Formula & Symmetry & Case & Functional & Result & measured \\
\hline
triclinic Mg$_2$Nb$_2$O$_7$ & P$\bar{1}$, triclinic & CB electrons & HSE06 with spin–orbit coupling & thermoelectric power at 600 K and a carrier density of 1e+18 cm⁻³ -763 uV/K; thermoelectric power at 600 K and a carrier density of 1e+19 cm⁻³ -564 uV/K; thermoelectric power at 600 K and a carrier density of 1e+20 cm⁻³ -366 uV/K; thermoelectric power at 600 K and a carrier density of 1e+21 cm⁻³ -170 uV/K & - \\
FeCu4Al5 & P4/mmm & - & DFT (r2SCAN) & ρλ along the worst axis 40.8 ×10⁻¹⁶ Ω m² & - \\
monoclinic Mn$_2$FeTa$_6$O$_{18}$ & C2/m, monoclinic & - & r2SCAN+U & density-of-states mass of conduction electrons 4.8 m_0; effective conduction band density of states (300 K) 2.6e+20 cm⁻³; splitting between the lowest CB and the next like-spin CB 0.00 eV; DOS effective mass m*$_{DOS}$ (holes) 17 m_0; 300 K effective density of valence-band states N$_V$ 1.7e+21 cm⁻³; splitting between the top valence band and the next same-spin band 0.00 eV & - \\
C17H11BrN2 & P-1 & - & r2SCAN+rVV10 & electric field gradient V$_{zz}$ at Br 74.7 ×10²¹ V/m²; asymmetry parameter of the electric field gradient at Br 0.13; magnitude of the Br quadrupole coupling constant 558 MHz; highest nuclear quadrupole resonance frequency of bromine 280 MHz & - \\
trigonal CoTiRuO$_6$ & P$\bar{3}$1c, trigonal & - & r2SCAN+U & magnetic moment on the cobalt atom 2.61 μ_B; magnetic moment on the ruthenium atom -1.14 μ_B; magnetic moment on the oxygen atom -0.03 μ_B & - \\
F-43m GaP(111)B on R-3m Bi2Te3(0001) & - & - & r2SCAN+rVV10 & work of separation W$_{sep}$ 0.407 J/m2; shortest interatomic distance across the interface 2.66 Å & - \\
cubic Ra$_2$LuSbO$_6$ & Fm$\bar{3}$m, cubic & - & DFT (r2SCAN) & E(VB) − E(VB−1) 0.00 eV & - \\
monoclinic TiZrSSe$_3$ & Pm, monoclinic & - & rev-vdW-DF2 & DOS near E$_F$ (about ±0.4 eV) 0.271 states/eV per atom & - \\
tetragonal Cs$_2$MgSnTe$_4$ & I$\bar{4}$2m, tetragonal & - & DFT (r2SCAN) & ΔE$_f$ -0.95 eV/atom & - \\
orthorhombic Sr$_2$Pt$_2$GaAl & Ibam, orthorhombic & - & DFT (r2SCAN) & wavelength of the dip in reflectivity 410 nm; R at the reflectance dip 38 % & - \\
monoclinic Ba$_2$GaGeN & P2$_1$/m, monoclinic & p-type carriers & HSE06 with spin–orbit coupling & thermoelectric power at 300 K and a carrier density of 1e+18 cm⁻³ 487 uV/K; thermoelectric power at 300 K and a carrier density of 1e+19 cm⁻³ 291 uV/K; thermoelectric power at 300 K and a carrier density of 1e+20 cm⁻³ 108 uV/K; thermoelectric power at 300 K and a carrier density of 1e+21 cm⁻³ 27 uV/K & - \\
trigonal CaTlO$_6$I & P312, trigonal & keeping the BaTlO$_6$I lattice & HSE06+BSE & lowest direct exciton binding energy 0.741 eV & - \\
Ta2TiNi3Al18 & C2 & - & r2SCAN+rVV10 & DOS near E$_F$ (about ±0.4 eV) 0.344 states/eV per atom & - \\
rhombohedral bismuth chromite & R3c, rhombohedral & - & r2SCAN+U & magnitude of the Cr quadrupole coupling constant 1.70 MHz; highest nuclear quadrupole resonance frequency of chromium 0.849 MHz; electric field gradient V$_{zz}$ at O -3.33 ×10²¹ V/m²; asymmetry parameter of the electric field gradient at O 0.58; magnitude of the O quadrupole coupling constant 2.06 MHz; highest nuclear quadrupole resonance frequency of oxygen 0.584 MHz & - \\
trigonal Ni$_2$AuSn$_2$ & P3m1, trigonal & pressurized to 6 GPa & mBEEF & DOS near E$_F$ (about ±0.2 eV) 0.365 states/eV per atom & - \\
wurtzstannite copper cadmium germanium sulfide & - & structure relaxed at the r²SCAN level & PBE0 & calculated bandgap 2.34 eV & band gap = 2.05 eV (orthorhombic wurtzite-like, quoted from earlier experiment) \\
MgB12C2 & Imma & - & r2SCAN shifted to the HSE06 gap & n (E ∥ a, λ = 589 nm) 2.81; refractive index at 589 nm for light polarized along b 2.79; refractive index along the c axis at 589 nm 2.87 & - \\
hexagonal SrCu$_2$Al$_3$ & P6/mmm, hexagonal & - & DFT-PBEsol & lowest zone-center optical phonon frequency (negative if imaginary) 110.7 cm^-1; phonon contribution to the basal-plane electrical resistivity at 300 K 12.07 μΩ cm; phonon-limited resistivity along the c axis at 300 K 8.097 μΩ cm; λ 0.262; average distance an electron travels between collisions at 300 K 15.19 nm & - \\
La3YN4 & P2/c & - & DFT (r2SCAN) & m*$_h$ (3° off [101]) 0.51 m_0; effective hole mass parallel to b 0.54 m_0; m*$_h$ (3° off [10$\bar{1}$]) 1.9 m_0 & - \\
orthorhombic Sr$_2$Ni$_2$GeN & Immm, orthorhombic & - & DFT (r2SCAN) & ħω_p (intraband, unscreened) 3.41 eV; unscreened plasma energy (minimum over polarisation directions) 1.11 eV; lowest plasmon energy 12.57 eV; solar absorptance at zero transmittance 51 %; visible light transmittance of a 10 nm film 38 %; spectral extent of optical hyperbolicity 0.41 eV & - \\
monoclinic YIn$_2$ScN$_4$ & Pm, monoclinic & - & DFT (r2SCAN) & lowest zone-center optical phonon frequency (negative if imaginary) 87.66 cm^-1 & - \\
orthorhombic Ba$_5$Al$_2$S$_8$ & Cmce, orthorhombic & - & r2SCAN+rVV10 & density-of-states mass of conduction electrons 0.95 m_0; effective conduction band density of states (300 K) 2.3e+19 cm⁻³; splitting between the lowest and second-lowest conduction bands 0.18 eV; hole effective mass 2.2 m_0; DOS effective mass m*$_{DOS}$ (holes) 3.2 m_0; 300 K effective density of valence-band states N$_V$ 1.4e+20 cm⁻³ & - \\
LaIrCuSi2 & I-4m2 & - & DFT (r2SCAN) & average imaginary part of the interband relative permittivity (800–2500 nm) 34 & - \\
Cu2CdCl4 & P-42m & - & DFT (r2SCAN) & electric field gradient V$_{zz}$ at Cu 0.35 ×10²¹ V/m²; asymmetry parameter of the electric field gradient at Cu 0.80; magnitude of the Cu quadrupole coupling constant 1.88 MHz; highest nuclear quadrupole resonance frequency of copper 1.04 MHz; electric field gradient V$_{zz}$ at Cd -2.29 ×10²¹ V/m²; asymmetry parameter of the electric field gradient at Cd 0.00 & - \\